Computed values

tetragonal Mg-Ti-Ta compound MgTi$_{2}$Ta in P4/mmm by r2SCAN -> formation enthalpy 0.11 eV atom⁻¹
tetragonal Mg-Hf-Bi compound MgHfBi in P4/nmm by vdW-DF2 -> D(E) averaged from about 0.2 eV below to about 0.2 eV above E$_{F}$ 0.387 states/eV per atom
orthorhombic BaVOF$_{5}$ in Pbcm by r²SCAN shifted to the HSE06 gap -> refractive index along the a axis at 589 nm 1.71, index of refraction along b at a wavelength of 589 nm 1.69, refractive index at 589 nm for light polarized along c 1.64
orthorhombic vanadium manganese silicide (V$_{2}$Mn$_{3}$Si) in Cmmm by r²SCAN with spin–orbit coupling -> orbital moment μ$_{L}$ of V for spins parallel to the a axis -0.020 Bohr magnetons, orbital magnetic moment of vanadium with spins along the b axis -0.020 Bohr magnetons
GdAlO3 perovskite in Pnma by hybrid HSE06, Reuss's bound at 300 K -> K$_{R}$ (300 K, HSE06) 192.9 GPa; vs lab value: bulk modulus 191 GPa (orthorhombic perovskite, single crystal, single-crystal XRD)
MgV8O20 in P-1 by r²SCAN+rVV10 -> volume per atom 12.4 Å³ per atom
YPt$_{3}$ (100) on top of fcc Co (100) by r²SCAN+rVV10 -> work per unit area to separate the interface into two free surfaces 4.23 J/m2, d$_{min}$ (film–substrate) 2.53 angstrom, V$_{CPD}$ 0.62 eV
CsCl-type TlBr in Pm-3m by LDA -> highest zone-centre mode frequency (LO/TO splitting included) 113 1/cm, longitudinal-optical (LO) phonon frequency at the Brillouin zone center 113 1/cm; vs lab value: zone-centre LO phonon 101 cm⁻¹ (infrared reflectivity oscillator fit)
monoclinic copper zinc silicide (Cu$_{6}$Zn$_{2}$Si) in C2/m by r2SCAN -> occupation n_3d per Cu atom 9.8, barycentre of the filled part of the Cu 3d band referenced to the Fermi energy -3.46 eV, occupation n_3d per Zn atom 10, barycentre of the filled part of the Zn 3d band referenced to the Fermi energy -7.85 eV, occupation n_3p per Si atom 3.6, barycentre of the filled part of the Si 3p band referenced to the Fermi energy -4.46 eV
BiCdIrO6 in P-31c by r2SCAN -> main component V$_{zz}$ of the EFG tensor at O -9.75 ×10²¹ V/m², asymmetry parameter of the electric field gradient at O 0.32, size of the O NMR quadrupolar coupling C$_{Q}$ 6.04 MHz, O NQR frequency ν$_{NQR}$ (highest line) 1.78 MHz
Sr2NiPtO6 in P21/c by r²SCAN+U -> magnetization M 0.40 μB per atom
Th2Ge in I4/mcm by r2SCAN -> volume per atom 28.0 Å³ per atom
orthorhombic Hf-Au-Al compound Hf$_{2}$AuAl$_{3}$ in Fmmm by r2SCAN -> imaginary dielectric function ε$_{2}$ (interband only) at 3 eV 18, imaginary dielectric function ε$_{2}$ (interband only) at 5 eV 11
monoclinic strontium protactinium scandium arsenide (Sr$_{2}$PaScAs$_{4}$) in P2/m by r²SCAN+rVV10 -> electron effective mass along an axis tilted 3 degrees from [101] 0.30 m_0, effective electron mass in the b direction 0.37 m_0, electron effective mass along an axis tilted 6 degrees from [10$\bar{1}$] 1.6 m_0
orthorhombic indium aluminum antimonide (InAl$_{2}$Sb$_{3}$) in Cmc2$_{1}$ by r²SCAN+rVV10 -> calculated density 4.80 g/cc, energy relative to competing phases 7 meV per atom, cohesive energy of the solid 3.31 eV atom⁻¹
BiNpO4 in P4/mmm by r2SCAN -> net magnetization 0.29 T
tetragonal calcium manganese phosphide (CaMn$_{2}$P$_{2}$) in I4/mmm, (001) surface plane, terminated by half a plane of Ca, with P beneath by r2SCAN -> outward shift δz of outer Ca atoms with respect to mid-slab -0.58 angstrom
amorphous Fe78B13Ta9 by r2SCAN (remark: a learned potential made the glass) -> harmonic specific heat at 500 K 0.388 J/g·K, harmonic specific heat at 600 K 0.393 J/g·K
monoclinic Li$_{2}$BeSiO$_{4}$ in P2$_{1}$/c by r2SCAN -> magnetization M 0.00 μB per atom
trigonal Rb$_{2}$Hf(PO$_{4}$)$_{2}$ in P$\bar{3}$ by r2SCAN -> electron effective mass in the ab plane 0.58 m_0, effective electron mass in the c direction 0.70 m_0
orthorhombic ordered Mg$_{0.5}$Zn$_{0.5}$Se in Pmn2$_{1}$, Mg$_{i}$, in the growth that favours it most by r²SCAN+rVV10 with HSE06 band edges (remark: further charges may be stable) -> formation energy at the VBM for charge state +2 -1.55 eV
HfTi5Ga6 in Immm by r2SCAN -> absorption cross section per particle volume (C$_{abs}$/V) for a small sphere immersed in water, 400 to 700 nm 14 μm²/μm³, absorption cross section per particle volume (C$_{abs}$/V) for a small sphere immersed in water, 700 to 1350 nm 6.5 μm²/μm³
orthorhombic Sr-Ca-Mg-Bi compound SrCaMgBi$_{2}$ in Cmc2$_{1}$ by r²SCAN+rVV10 and r²SCAN (remark: signs depend on the cell's orientation) -> e15 coefficient 0.08 C/m2, e24 coefficient 0.18 C/m2, e31 coefficient -0.13 C/m2, e32 coefficient 0.48 C/m2, e33 coefficient -0.35 C/m2
orthorhombic In$_{3}$GaAs$_{3}$Sb in Pmm2 by PBEsol -> lowest optical-branch frequency at the BZ center (negative for an imaginary mode) 38.01 1/cm